DFT results

HfPt2Zn3 (#191) by r2SCAN meta-GGA -> volume 15.8 Å3/atom
C49 TiSi2 (Cmcm) by r2SCAN meta-GGA -> N(E) within ~0.2 eV of E_F 0.248 states/eV per atom, orientationally averaged unscreened plasma frequency 3.311 eV, product of resistivity and electron mean free path, averaged over directions 22.00 10⁻¹⁶ Ω m²; vs experimental value: TiSi2 (Fddd): plasma energy = 4.2 eV (Drude fit to optical constants)
Ta2CoRhSn2 (#6), recoil-free γ-ray resonance absorption by tin-119 by r2SCAN meta-GGA -> site-averaged isomer shift δ_IS (CaSnO3 or SnO2 reference) 1.38 mm/s
Sr(OH)Cl·4H2O (#2) by r2SCAN+rVV10 shifted to the HSE06 gap -> refractive index n (λ → ∞) 1.55, ε_∞ 2.42, refractive index at 589 nm 1.57, static electronic birefringence 0.018, birefringence at 589 nm 0.019, Abbe no. 63
YZn2 (P6/mmm) by r2SCAN meta-GGA -> magnetic moment per atom 0.00 Bohr magnetons per atom
LaAg2SnGe (#107) by r2SCAN meta-GGA -> Sn 5s orbital occupancy per atom 1.4, normalized first moment of the occupied Sn 5s projected density of states about E_F -7.82 eV, Sn 5p orbital occupancy per atom 3.0, normalized first moment of the occupied Sn 5p projected density of states about E_F -2.81 eV, Ge 4s orbital occupancy per atom 1.5, normalized first moment of the occupied Ge 4s projected density of states about E_F -8.90 eV
Tl2MgGeCl6 (#148) by r2SCAN+rVV10 shifted to the HSE06 gap -> refractive index n (λ → ∞) 2.05, ε_∞ 4.19, refractive index at 589 nm 2.12, static electronic birefringence 0.028, birefringence at 589 nm 0.030, Abbe no. 21
double perovskite Ba2ZnWO6 by GGA-PBEsol -> Poisson's ratio (Voigt–Reuss–Hill average) 0.309, v_L (polycrystal) 5.401 km/s, polycrystalline transverse sound velocity 2.839 km/s, Debye temperature from elastic constants 399.6 K
NbNiTe5 (#63), electron carriers by r2SCAN+SOC (remark: The undoped crystal's own electrons and holes change the coefficient by 10 μV/K or more up to 10²⁰ per cm³ at 300 K, up to 10²¹ at 600 K and up to 10²¹ at 900 K, and the second set's often at heavier doping and lower temperature too. Those values hang on the overlap, and on giving electrons and holes the same relaxation time. r2SCAN can close a real gap. HSE06 gives these bands no gap) -> highest power factor normalised by the relaxation time at 300 K 0.00022 ×10¹⁰ W/(m K² s), highest power factor normalised by the relaxation time at 600 K 0.070 ×10¹⁰ W/(m K² s), highest power factor normalised by the relaxation time at 900 K 0.36 ×10¹⁰ W/(m K² s)
Sr3AlP3 (#64), lanthanum on the strontium site, site 16g at 0.18 0.18 0.87 by r2SCAN+rVV10 with HSE06 band edges -> N_unpaired (q = +1) 0.00, N_unpaired (q = 0) 1
Rh3Te2 (#11) by r2SCAN meta-GGA -> formation energy per atom -0.31 eV/atom
Ti3MoSi4 (#36), germanium on the silicon site (site 3 of 3), 12.5% Ge by TPSS -> N(E) within ~0.4 eV of E_F 0.586 states/eV per atom